Simulation summary

According to r2SCAN+U and HSE06, Sm2NiMnO6 in P21/c has an ε$_{inf}$ of 5.48, an ε$_{0}$ − ε$_{∞}$ of 11.5, a real part of the refractive index of 2.34, a double refraction of 0.037, a sub-gap reflectivity R of 0.161 and an electronic polarizability volume of 16.0 Å³ per formula unit.
At the r2SCAN+U level, RbNa$_{2}$PuF$_{6}$ in R3, No. 146 shows a site-resolved magnetic moment (Pu) of 4.37 Bohr magnetons.
According to r2SCAN+rVV10, La4Bi2S9 in Pnma has a ratio of bulk modulus to shear modulus of 2.23, a longitudinal wave velocity of 4.55 km s⁻¹, a speed of sound (transverse waves) of 2.41 km s⁻¹, an average elastic wave velocity v$_{m}$ of 2.69 km s⁻¹, a characteristic Debye temperature Θ of 276 K and a theoretical minimum κ$_{L}$ of 0.62 W/(m K).
According to r2SCAN+rVV10 with HSE06 band edges, an As$_{\mathrm{Se}}$ center in delta-gallium(II) selenide in P6$_{3}$mc, No. 186 (2b site (1/3, 2/3, 0.61), under the growth conditions most favorable for the defect) has a defect formation energy of the 0 charge state for E$_{F}$ at the valence band edge of 1.32 eV and a defect formation energy of the -1 charge state for E$_{F}$ at the valence band edge of 1.40 eV.
According to hybrid DFT (HSE06), Ag$_{3}$NbSe$_{2}$Te$_{2}$ in Cmm2, No. 35 has a cell volume per atom of 32.4 Å3/atom.
According to DFT (r2SCAN), ScNbZn17 in R3m has a calculated energy gap of 0.00 eV.
According to DFT (r2SCAN), MgGeTeO$_{6}$ in P-31c, No. 163 has a magnitude of the O quadrupole coupling constant of 7.04 MHz and a highest-frequency O NQR line of 1.95 MHz.
At the r2SCAN+rVV10 level, C$_{15}$H$_{16}$N$_{5}$O$_{3}$ in P-1, No. 2 shows a cell volume per atom of 8.9 Å3/atom.
At the DFT (r2SCAN) level, Li2AgBiS4 in I-42m (remark: doubtful) shows a relative permittivity ε$_{r}$ (electronic contribution, averaged over directions) of 9.080 and a long-wavelength index of refraction (isotropic average) of 3.013.
According to DFT (r2SCAN), HfMoTa2Si4 in Pmmm has an electronic density of states near the Fermi level (within about 0.2 eV) of 0.444 states/eV per atom.
At the r2SCAN+U+rVV10 level, ZnCr$_{2}$F$_{12}$ in P-1, No. 2 shows a C11 of 45.2 GPa, a C12 of 16.8 GPa, a C13 of 14.1 GPa, a C22 of 73.7 GPa, a C23 of 20.0 GPa and a C33 of 43.1 GPa.
According to hybrid DFT (HSE06), NbNi$_{2}$TeSe$_{2}$ in P2$_{1}$/m, No. 11 has a calculated energy gap of 0.00 eV.
At the DFT-LDA level, C$_{3}$H$_{7}$NO$_{2}$ in P-1, No. 2 (at 2 GPa) shows a cell volume per atom of 7.1 Å3/atom. When C3H7NO2 (P-1) at ambient pressure is measured, the volume is 9.91 Å³/atom (diffraction).
At the r2SCAN+rVV10 level, Y$_{2}$PdTe in R-3m, No. 166 shows a DOS at the Fermi level of 0.65 per eV per atom.
According to r2SCAN+U, FeP$_{2}$O$_{7}$ in Cc, No. 9 has an effective mass of electrons in the [101] direction of 6.2 m_0 and an electron effective mass along b of 32 m_0.
At the hybrid DFT (HSE06) level, ZnTi$_{3}$O$_{7}$ in Cc, No. 9 shows a net magnetization of 0.00 Bohr magnetons per atom.